Calculated properties

[PBE+D3] rhombohedral lithium calcium osmium oxide (LiCa3OsO6) [R-3c, no. 167]: Os spin moment = 1.21 μB [experimental value: ordered moment = 2.2 μB (for Os, neutron powder diffraction)]